Simulation summary

When a film of Co3Ca on a-ZrO2 is calculated with r²SCAN (remark: a learned potential made the glass), the work function of the parted electrode is 2.849 eV and the unrelaxed work of separation is 2.822 J/m².

When HfPt2Se3Te3 [Cm] is calculated with rev-vdW-DF2, the volume is 25.6 Å³/atom.

When L12 TiPt3 (+1% uniaxial strain along [001], other dimensions held) is calculated with HSE06, the theoretical band gap is 0.00 eV.

When CaTeO3 [P2_1] is calculated with r²SCAN, the highest phonon frequency is 806 cm-1, the highest longitudinal phonon frequency at gamma is 805 cm-1, the mean phonon frequency is 320 cm-1, the Debye temperature of the mean phonon frequency is 614 K, the widest phonon gap is 225 cm-1 and the zero point energy is 59.5 meV/atom.

When a-(Al2O3)0.452(SiO2)0.413(Y2O3)0.135 is calculated with r²SCAN (remark: a learned potential made the glass), the formation energy is -3.187 eV/atom.

We ran MACE-MPA-0 (machine-learned potential) on MgZr3N4 [I4/mmm] (remark: without LO-TO splitting) and found that its highest zone-center phonon is 450 cm-1.

When W on the Y site in orthorhombic Y2W3O12 is calculated with HSE06, the transition level above valence band (+3/+2) is 1.71 eV, the transition level below conduction band (+3/+2) is 4.45 eV, the transition level above valence band (+2/+1) is 2.79 eV, the transition level below conduction band (+2/+1) is 3.37 eV, the transition level above valence band (+1/0) is 3.81 eV and the transition level below conduction band (+1/0) is 2.35 eV.

We ran r2SCAN+U on W7O17(PO4)2 [P21/c] and found that its magnetisation is 0.048 T and its spin polarisation at Fermi level is 35 %.

When LuSc3N4 [P-43m] is calculated with PBEsol, the lowest optical phonon at the zone centre (negative if imaginary) is 166.1 cm⁻¹, the mean electronic relative permittivity is 6.746, the mean lattice thermal conductivity at 300 K is 33.95 W/(m K), the mean lattice thermal conductivity at 300 K with a single isotope of each element is 33.97 W/(m K), the long-wavelength refractive index (mean over directions) is 2.597 and the birefringence (extraordinary less ordinary index) is 0.000.

We ran r2SCAN+rVV10 on ordered Hf0.2Ti0.8S2 [C2/m] (+0.8% biaxial strain in the (001) plane) and found that its lattice constant a is 21.49 Å, its lattice constant b is 3.491 Å, its lattice constant c is 8.272 Å, its density is 3.793 g/cm³, its mean distance to the nearest neighbour is 2.426 Å and its shortest distance from S to its first shell of neighbours is 2.400 Å.

When the (001) surface of Fe4O(PO4)2 [P21/c] (ending in O over half a plane of Fe2O6 and FeP) is calculated with r2SCAN+U, the moment within spheres of topmost atoms (Fe) is 3.43 μB.

We ran r2SCAN with independent particles and HSE06's gap, where absorption reaches 1 per μm on Ga4Al2O9 [P-3c1] (remark: by direct transitions alone, 0.17 eV above the indirect gap) and found that its photon energy at which absorption reaches 1 per μm is 5.75 eV.

When a-B0.69N0.31 (2.935 g/cc) is calculated with r2SCAN+rVV10 (remark: a learned potential made the glass; this method failed its lab check; its conductivities tend to be low), the Allen-Feldman thermal conductivity at 300 K is 2.13 W/(m K) and the thermal diffusivity at 300 K is 0.815 mm²/s.

When Ti6Co5Cu [Immm] is calculated with r²SCAN, the volume is 13.5 Å³/atom.

We ran r2SCAN+rVV10 on KTlSiTe2Se [C2/m] and found that its energy above hull is 40 meV/atom, its cohesive energy is 3.24 eV/atom, its density is 4.95 g/cm³ and its formation energy with spin-orbit coupling is -0.577 eV/atom.

When CoGeOSe [Pca2_1] is calculated with r2SCAN shifted to the HSE06 gap, the refractive index at 589 nm (along a) is 3.18, the refractive index at 589 nm (along b) is 2.86 and the refractive index at 589 nm (along c) is 3.24.

We ran r²SCAN on PdRu [P-3m1] (4 + 4 superlattice) and found that its volume is 14.2 Å³/atom.

We ran r²SCAN on CaRhIr [Imma] and found that its states at the Fermi level is 0.83 per eV per atom.

We ran HSE06 on a disordered solid solution of Hf0.629Zr0.371S2 [P-3m1] and found that its theoretical band gap is 1.76 eV.

When a neutral vacancy on the Y sublattice in Mg8YZn4 [C2/m] (52-atom cell) is calculated with r²SCAN, the density of states within about 0.4 eV of the Fermi level is 0.341 states/eV per atom.

When EuAgSeF (P4/nmm) is measured, the band gap is 2.11 eV (powder, diffuse reflectance spectroscopy). We ran HSE06 on EuAgSeF [P4/nmm] (remark: doubtful) and found that its theoretical band gap is 1.25 eV.

When Th6PdSb2 [P-62m] is calculated with r2SCAN+rVV10, the states at the Fermi level per eV per atom of its element (Th 6d) is 0.87, the states at the Fermi level per eV per atom of its element (Th 5f) is 0.30, the states at the Fermi level per eV per atom of its element (Pd 4d) is 0.15, the states at the Fermi level per eV per atom of its element (Sb 5s) is 0.020 and the states at the Fermi level per eV per atom of its element (Sb 5p) is 0.16.

When MnHPO3 [P2_1/c] is calculated with r2SCAN+U, the electrons per atom (filled shells, Mn 3d) is 5.2, the band centre from the valence band top (filled shells, Mn 3d) is -2.14 eV, the electrons per atom (filled shells, H 1s) is 1.1, the band centre from the valence band top (filled shells, H 1s) is -5.01 eV, the electrons per atom (filled shells, P 3p) is 1.4 and the band centre from the valence band top (filled shells, P 3p) is -6.40 eV.

When ordered In0.2Sc0.2Ga0.2Al0.4N [Cm] is calculated with r²SCAN, the theoretical band gap is 2.45 eV.

We ran r²SCAN on ordered AlP0.5Sb0.5 [Pmn2_1] and found that its shear modulus (Hill average) is 39.34 GPa, its Young's modulus (Hill average) is 99.27 GPa, its Poisson's ratio (Hill average) is 0.262, its Vickers hardness (empirical estimate) is 5.941 GPa, its longitudinal speed of sound in a polycrystal is 5.911 km/s and its transverse speed of sound in a polycrystal is 3.359 km/s.

When SrPdO3 [P6_3/mmc] is calculated with HSE06, the density is 5.937 g/cm³, the mean distance to the nearest neighbour is 2.136 Å, the lattice constant a is 5.465 Å, the lattice constant c is 5.235 Å and the mean distance from the Sr site to its 18 nearest neighbours is 3.083 Å.

We ran r2SCAN+rVV10 shifted to the HSE06 gap on K2HgSnPo4 [I-42m] and found that its refractive index at long wavelengths is 3.37, its electronic permittivity is 11.4, its refractive index at 589 nm is 4.06, its birefringence at long wavelengths is 0.564, its birefringence at 589 nm is 1.765 and its onset of direct absorption at 1 per μm is 0.99 eV.

We ran SevenNet-l3i5 (machine-learned potential) on ordered SrTa0.5Nb0.5O3 [Fm-3m] and found that its formation energy is -2.82 eV/atom.

When NbS [P-6m2] (+1% biaxial strain in the (10-10) plane) is calculated with MS-B86bl, the density of states within about 0.2 eV of the Fermi level is 0.626 states/eV per atom, the mean Fermi velocity is 5.804 10⁵ m/s, the energy relative to the unstrained cell is 3.077 meV/atom and the mean in-plane stress, positive in tension is 3.469 GPa.

We ran r2SCAN+rVV10 on NaLaSe2 [R-3m] and found that its field gradient Vzz (Na) is 0.038 ×10²¹ V/m², its field gradient's asymmetry (Na) is 0.00, its quadrupole coupling size (Na) is 0.096 MHz, its highest NQR line (Na) is 0.048 MHz, its field gradient Vzz (La) is 3.33 ×10²¹ V/m² and its field gradient's asymmetry (La) is 0.00.

When SiGeSb [P-3m1] is calculated with HSE06, the volume is 30.9 Å³/atom.

We ran r²SCAN on Sc3IrO [Pm-3m] and found that its interband ε2 (3 eV) is 7.2 and its interband ε2 (5 eV) is 5.4.